V3CuO8 in #2; PBEsol+U; electronic dielectric constant: 6.21; ε_ionic: 11.9; RI: 2.49; optical birefringence: 0.278; optical reflectivity at photon energies below E_g: 0.183; electronic polarizability α_e: 23.0 Å³ per formula unit
MnCu2Te3 in #59; r2SCAN+rVV10; magnetic moment per atom: 0.6 μ_B/atom
IrTi4N2 in #63; DFT (r2SCAN); abs. cross section per particle volume (small sphere in water, 400–700 nm): 14 μm²/μm³; abs. cross section per particle volume (small sphere in water, 700–1350 nm): 4.6 μm²/μm³
GaAs (gallium monoarsenide), S on the As site paired with Se on the As site (S_As–Se_As); DFT (r2SCAN); complex binding energy for S_As (q = +1) + Se_As (q = +1) -> (S_As–Se_As) (q = +2) (positive if bound): -0.27 eV
RuTi2Zr in #123; DFT (r2SCAN); interband part of Im ε(ω) at a photon energy of 0.5 eV: 58; interband part of Im ε(ω) at a photon energy of 0.75 eV: 41; interband part of Im ε(ω) at a photon energy of 1 eV: 32; interband part of Im ε(ω) at a photon energy of 1.25 eV: 33; interband part of Im ε(ω) at a photon energy of 1.5 eV: 35; interband part of Im ε(ω) at a photon energy of 2 eV: 27
LaEuPd2As2 in P-3m1, 151Eu Mössbauer spectrum; DFT (r2SCAN); δ(Eu) relative to EuF3: -8.6 mm/s; electric quadrupole interaction parameter eQV_zz for europium: -2.97 mm/s; V_zz at the Eu nucleus: -2.36 ×10²¹ V/m²; electric field gradient asymmetry η at the europium nucleus: 0.12
CuSH in #4; r2SCAN+rVV10; V_zz at the Cu nucleus: 7.91 ×10²¹ V/m²; electric field gradient asymmetry η at the copper nucleus: 0.16; magnitude of the Cu quadrupole coupling constant: 42.1 MHz; highest zero-field quadrupole resonance frequency of the Cu nuclei: 21.1 MHz; V_zz at the H nucleus: 1.93 ×10²¹ V/m²; electric field gradient asymmetry η at the hydrogen nucleus: 0.04
In4AuZr5 in #123; DFT (r2SCAN); mean Bader atomic volume of zirconium: 17.7 Å3; mean Bader atomic volume of gold: 24.3 Å3; mean Bader atomic volume of indium: 25.4 Å3
Sn2CuPr(001) slab in #63, terminated by Sn2CuPr over Sn2CuPr; DFT (r2SCAN); workfunction: 4.0 eV
AcTiAsO2 in Cmcm; hybrid DFT (HSE06); calculated band gap: 0.0 eV
MoCrAcO6 in #149; r2SCAN+U; per-atom electron population of the occupied Mo(4d) states: 3.2; molybdenum 4d band centre (filled states only, valence band top at zero): -5.44 eV; per-atom electron population of the occupied O(2p) states: 4.8; oxygen 2p band centre (filled states only, valence band top at zero): -3.45 eV
Ce3Pd3Bi4 in I-43d; rev-vdW-DF2; ΔH_f: -0.8 eV/atom
Er4Sb3 in #220; r2SCAN+rVV10; real permittivity ε′ at 633 nm: 2.6; Im(ε) at 633 nm: 12
AgTa2S4 in P-3m1; r2SCAN+rVV10; interband part of Im ε(ω) at a photon energy of 0.5 eV: 0.04; interband part of Im ε(ω) at a photon energy of 0.75 eV: 0.00; interband part of Im ε(ω) at a photon energy of 1 eV: 0.14; interband part of Im ε(ω) at a photon energy of 1.25 eV: 1.8; interband part of Im ε(ω) at a photon energy of 1.5 eV: 2.7; interband part of Im ε(ω) at a photon energy of 2 eV: 2.9
GaNi2Ca in #166; DFT (r2SCAN); Ca 3d PDOS at E_F (states/eV/Ca atom): 0.26; Ni 3d PDOS at E_F (states/eV/Ni atom): 0.65; Ga 4s PDOS at E_F (states/eV/Ga atom): 0.039; Ga 4p PDOS at E_F (states/eV/Ga atom): 0.59
NiP2Se6 in #5; r2SCAN+rVV10; elastic stiffness C11: 79.1 GPa; elastic stiffness C12: 22.7 GPa; elastic stiffness C13: 5.4 GPa; elastic stiffness C22: 80.5 GPa; elastic stiffness C23: 5.6 GPa; elastic stiffness C33: 32.6 GPa
TiSe2 (titanium(IV) selenide) in #205; HSE06+D3(BJ); calculated band gap: 0.0 eV; vs experiment: TiSe2 (1T, normal (undistorted) phase, P-3m1): band gap = 0.08 eV (single crystal, ARPES)
orthorhombic BaTiO3(010) grown on ZrOS(110); r2SCAN+rVV10 with HSE06 band edges; valence band offset E_v(BaTiO3) − E_v(ZrOS): -1.94 eV; conduction band offset E_c(BaTiO3) − E_c(ZrOS): -1.90 eV
YZn(110) deposited on GdNbO4(010); r2SCAN+rVV10 (remark: this method failed a lab check: work of separation); ideal work of separation: 1.48 J/m^2
La2MoO6 in R-3; DFT (r2SCAN); bulk modulus: 63 GPa
Ga5Pd2Sc5 in #71; DFT (r2SCAN); Fermi-level density of states: 0.66 per eV per atom
C20H24CdCl2N8 in #2; r2SCAN+rVV10; mean Bader atomic volume of cadmium: 15.5 Å3; mean Bader atomic volume of carbon: 10.2 Å3; mean Bader atomic volume of nitrogen: 15.4 Å3; mean Bader atomic volume of hydrogen: 5.3 Å3; mean Bader atomic volume of chlorine: 31.3 Å3
Sr5BaO6 in #12, H on the O site (H_O) (site 1 of 2), 1 in 18; DFT (r2SCAN); lattice parameter along the a axis: 6.416 Å; lattice parameter b: 11.12 Å; lattice parameter c: 6.408 Å; doped-site bond distance d_avg, averaged over the 6 nearest neighbours: 2.721 Å; change in average atomic volume: 0.256 %
LiLa4NiO8 in Cmmm; r2SCAN+U; average volume per atom: 13 Å^3/atom